DFT results

[an estimate of Ce³⁺'s light (PBEsol ΔSCF and a learned potential's force constants, scaled to measurement)] RbBa2Sr2Ca2H5S4 (space group Ccce, orthorhombic): predicted energy of the 5d–4f luminescence of Ce³⁺ = 1.61 eV
[an estimate of Ce³⁺'s light (r2SCAN+U ΔSCF and a learned potential's force constants, scaled to measurement)] Lu2OF4 (space group Pmc2_1, orthorhombic): predicted energy of the 5d–4f luminescence of Ce³⁺ = 3.76 eV